Computed values

SrPaCl6 (C2/m) | r²SCAN+rVV10 | formation energy per atom -2.48 eV/atom
trigonal Si5Ge (P3m1, #156) | DFT (LDA) | formation energy per atom 0.01 eV/atom
monoclinic Ti2Au2AgNaO6 (C2, #5) | DFT-r2SCAN | formation energy per atom -1.98 eV/atom
L21 Co2MnSi | DFT-HSE06 (remark: doubtful: it includes the strain energy of another functional's geometry) | formation energy per atom -0.41 eV/atom [measured: formation enthalpy -169.6 kJ/mol (powder, 298 K, high-temperature direct synthesis calorimetry)]
FrCrF5 (Pnma) | r²SCAN+U | formation energy per atom -2.87 eV/atom
rhombohedral Ga3In2AsSb4 (R3m, #160) | DFT-PBEsol | formation energy per atom -0.11 eV/atom
monoclinic Pt2TaS3Te3 (Cm, #8) | mBEEF (remark: doubtful: it includes the strain energy of another functional's geometry) | formation energy per atom -0.43 eV/atom
monoclinic ordered Ba0.5Sr0.5Sn2 (P2/m, #10) | SCAN (remark: doubtful: it includes the strain energy of another functional's geometry) | formation energy per atom -0.65 eV/atom
monoclinic Sn3Rh4Y2Mg2Si (Cm, #8) | DFT-HSE06 (remark: doubtful: it includes the strain energy of another functional's geometry) | formation energy per atom -0.87 eV/atom
monoclinic WGeAs (C2/m, #12) | DFT-r2SCAN | formation energy per atom -0.01 eV/atom
tetragonal CoMnSi4 (P4/mmm, #123) | DFT-r2SCAN | formation energy per atom -0.25 eV/atom
trigonal Ga2Bi2Te5 (P-3m1, #164) | rev-vdW-DF2 | formation energy per atom -0.25 eV/atom
cubic Ni16Ti7Sc6 (Fm-3m, #225) | DFT-r2SCAN | formation energy per atom -0.46 eV/atom
orthorhombic BiSn3Ta12 (Pmmm, #47) | DFT-r2SCAN | formation energy per atom -0.02 eV/atom
triclinic GaFe2La2Ge2Si (P1, #1) | DFT-r2SCAN | formation energy per atom -0.60 eV/atom
orthorhombic ZrZnO3 (Pca2_1, #29) | DFT-r2SCAN | formation energy per atom -2.84 eV/atom
orthorhombic MnTi2 (Cmcm, #63) | DFT-r2SCAN | formation energy per atom -0.06 eV/atom
monoclinic Sn2Ge2STe3 (Pm, #6) | rVV10 | formation energy per atom -0.24 eV/atom
triclinic AgMnSe2O8 (P-1, #2) | DFT-r2SCAN | formation energy per atom -0.86 eV/atom
rhombohedral perovskite CsGeCl3 | r²SCANh | formation energy per atom -1.53 eV/atom
monoclinic Al3W4V2C3 (C2/c, #15) | DFT-r2SCAN | formation energy per atom -0.21 eV/atom
monoclinic IrLi2Na2O4 (C2/m, #12) | DFT-PBEsol | formation energy per atom -1.44 eV/atom
epsilon-FeSi (P213) | r²SCAN0 | formation energy per atom -0.01 eV/atom [measured: formation enthalpy -19 kcal/mol (298 K)]
monoclinic Ba6As2PN (P2_1/c, #14) | r²SCAN+rVV10 | formation energy per atom -1.13 eV/atom
Laves phase CsBi2 (Fd-3m) | AM05 | formation energy per atom -0.34 eV/atom
orthorhombic Pa2In2S5 (Cmce, #64) | r²SCAN+rVV10 | formation energy per atom -1.34 eV/atom
tetragonal CsGe (I4_1/acd, #142) | DFT-r2SCAN | formation energy per atom -0.31 eV/atom
cubic CrMoV2 (F-43m, #216) | DFT-r2SCAN | formation energy per atom 0.00 eV/atom
Ag5BiO4 (P21/c) | DFT-r2SCAN | formation energy per atom -0.45 eV/atom
As4S4 (I-42m) | r²SCAN+rVV10 | formation energy per atom -0.13 eV/atom [measured: AsS (realgar (β)): formation enthalpy -30.9 kJ/mol (298 K)]
monoclinic ordered Sn0.375Ge0.4375Si0.1875 (Pm, #6) | DFT-r2SCAN | formation energy per atom 0.12 eV/atom
tetragonal PtCs2I4 (I4/mmm, #139) | r²SCAN+rVV10 | formation energy per atom -1.07 eV/atom